Simulation summary

Pb6S2SeTe3 in Pmmm
functional: GGA-PBEsol
cell volume per atom: 30.2 A^3/atom

cristobalite-type BAsO₄
functional: r²SCAN
Frohlich constant for electrons: 1.60
electron polaron binding energy: 168 meV
polaron-renormalized electron effective mass: 0.90 m₀
mean polar LO phonon energy: 103 meV

La2Au2As3 in C2/m
functional: r²SCAN
cell volume per atom: 24.2 A^3/atom

K₂NaLiTeSe in I2₁2₁2₁, No. 24
functional: PET-OMat-S (machine-learned potential)
incompressibility: 19 GPa

VW₂Mo₂ in C2/m, No. 12
functional: r²SCAN
incompressibility: 277 GPa

pyrite-type MgF₂
functional: r²SCAN
phonon frequency ω of the mode with the highest Raman intensity: 197 cm^-1
percent of the area under the Raman spectrum due to the strongest band: 44
Raman efficiency (strongest line): 0.42 ×10⁻⁹ per cm per sr
total Raman scattering efficiency S: 0.95 ×10⁻⁹ per cm per sr
isotropic average of the electronic dielectric tensor: 2.05
experimental value: MgF2 (rutile, P42/mnm): electronic permittivity 1.9

Ba₄Mn₃O₁₀ in Cmce, No. 64
functional: r²SCAN+U
average linear thermal expansion coefficient at 300 K: 11.3 ppm/°C
average linear thermal expansion coefficient between 300 and 1000 K: 12.5 ppm/°C
coefficient of thermal expansion at 300 K in the full quasiharmonic approximation: 12.1 ppm/°C
average Gruneisen parameter at 300 K: 1.54
thermal pressure slope α_V·K_T at 300 K: 3.6 MPa/K
ZPE-induced relative change in equilibrium volume: 0.71 % of volume

Ba₃Te₂Br in C2/m, No. 12
functional: r²SCAN+rVV10
mean Bader charge on barium atoms: 1.32 e
mean Bader charge on tellurium atoms: -1.51 e
mean Bader charge on bromine atoms: -0.93 e

(100)-oriented alpha-Cu(IO₃)₂ surface, terminated by O over O and O
functional: r²SCAN
surface energy σ: 0.45 J m⁻²

akermanite Ca₂MgSi₂O₇
functional: HSE
theoretical minimum direct band gap: 6.77 eV

BaSrZn₂F₈ in I4̄, No. 82, electrons in the conduction band
functional: r²SCAN with spin–orbit coupling
thermopower at 300 K for a doping level of 1e+18 cm⁻³: -419 uV/K
thermopower at 300 K for a doping level of 1e+19 cm⁻³: -227 uV/K
thermopower at 300 K for a doping level of 1e+20 cm⁻³: -76 uV/K

pyrochlore Y₂Ti₂O₇
functional: vdW-DF-cx
cell volume per atom: 11.6 A^3/atom
experimental value: volume 11.70 Å³/atom (293 K, diffraction)

YPd₂GeSi in I4mm, No. 107
functional: r²SCAN
nearest-neighbour bond length d(Ge–Si): 2.37 Å
nearest-neighbour bond length d(Pd–Si): 2.42 Å
nearest-neighbour bond length d(Y–Ge): 3.17 Å

Rb₂Cd₂SbBi in P4mm, No. 99
functional: r²SCAN
ΔE_f: -0.47 eV per atom

VMo₃Se₇Te in P3m1, No. 156
functional: optB88-vdW
average DOS within approximately ±0.4 eV of the Fermi level: 0.194 states/eV per atom
spin polarization P close to the Fermi level: -24.74 %
maximum local spin moment: 0.930 μ_B

La₂Nb₃O₈S₂ in Pnnm, No. 58
functional: r²SCAN
5d orbital population per La atom (occupied states): 1.1
normalized first moment of the occupied La 5d projected density of states about the VBM: -4.92 eV
4f orbital population per La atom (occupied states): 0.2
normalized first moment of the occupied La 4f projected density of states about the VBM: -4.08 eV
4d orbital population per Nb atom (occupied states): 2.7
normalized first moment of the occupied Nb 4d projected density of states about the VBM: -5.44 eV

Sr3BiO5 in P1
functional: r²SCAN
cell volume per atom: 18.2 A^3/atom

MnCo₃ in Fm3̄m, No. 225
functional: r²SCAN
cell volume per atom: 11.5 A^3/atom

BaP₃ in P2₁/c, No. 14
functional: r²SCAN+rVV10
remark: without LO-TO splitting
highest-frequency Γ mode without LO–TO splitting: 462 cm^-1

Cd4Te3S in Pmm2, electrons
functional: r²SCAN with spin–orbit coupling
thermopower at 300 K for a doping level of 1e+18 cm⁻³: -208 uV/K
thermopower at 300 K for a doping level of 1e+19 cm⁻³: -71 uV/K
thermopower at 300 K for a doping level of 1e+20 cm⁻³: -22 uV/K

NaPdPS₄ in I4/mcm, No. 140
functional: r²SCAN with spin–orbit coupling
remark: The undoped crystal's own electrons and holes change the coefficient by 10 μV/K or more up to 10¹⁸ per cm³ at 900 K, and the second set's often at heavier doping and lower temperature too. Those values hang on the gap, and on giving electrons and holes the same relaxation time. r2SCAN usually makes a gap too narrow. HSE06 gives these bands a gap of 2.25 eV
intrinsic Seebeck coefficient at 900 K: -457 uV/K

Al₃P₂As in P3m1, No. 156, +0.75% [11̄00] uniaxial strain
functional: GGA-PBEsol
wavenumber of the lowest-lying optical phonon at the Brillouin zone centre (negative if imaginary): 74.59 cm^-1
lattice thermal conductivity at 300 K, averaged over x, y and z: 44.54 W m-1 K-1
phonon thermal conductivity κ_ph in the plane normal to c at 300 K: 50.50 W m-1 K-1
c-axis component of the lattice thermal conductivity tensor at 300 K: 32.62 W m-1 K-1
Tr(κ_L)/3 at 300 K with zero isotopic mass variance: 44.54 W m-1 K-1

Li₂PbO₃ in C2/c, No. 15
functional: r²SCAN
vibrational free energy at 50 K: 55 meV atom⁻¹
vibrational free energy at 100 K: 53 meV atom⁻¹
vibrational free energy at 200 K: 42 meV atom⁻¹
vibrational free energy at 298 K: 23 meV atom⁻¹
vibrational free energy at 600 K: -75 meV atom⁻¹
vibrational free energy at 1000 K: -262 meV atom⁻¹

Tl3Sc2USe6 in C2/m
functional: r²SCAN+rVV10
CBM effective mass: 1.30 m₀

Ni4Mo3WSe16 in C2
functional: GGA-PBEsol
average DOS within approximately ±0.4 eV of the Fermi level: 0.633 states/eV per atom

Co₂PdPt₆ in C2/m, No. 12
functional: r²SCAN
cell volume per atom: 14.5 A^3/atom

Ti₈C₃N₄ in C2/m, No. 12
functional: r²SCAN
ΔE_f: -1.50 eV per atom

CaY₂BiO₆ in R3, No. 146
functional: r²SCAN
elastic constant C15: 3.8 GPa

ZnGaSb₂ in I4̄2d, No. 122
functional: r²SCAN+rVV10
ε_2^inter(0.5 eV): 15
ε_2^inter(0.75 eV): 8.7
ε_2^inter(1 eV): 12
ε_2^inter(1.25 eV): 8.4
ε_2^inter(1.5 eV): 5.1
ε_2^inter(2 eV): 1.9

CdZrIrNi in F4̄3m, No. 216
functional: SevenNet-l3i5 (machine-learned potential)
cell volume per atom: 16.9 A^3/atom

FrCuAmS₃ in Cmcm, No. 63
functional: r²SCAN+rVV10
abs(m_spin) on Cu (SOC): 0.21 μ_B
abs(m_spin) on Am (SOC): 5.32 μ_B
abs(m_spin) on S (SOC): 0.15 μ_B

La₂PdIn₃ in Pmm2, No. 25
functional: r²SCAN
Bader volume averaged over La sites: 24.3 Å^3
Bader volume averaged over Pd sites: 26.4 Å^3
Bader volume averaged over In sites: 29.1 Å^3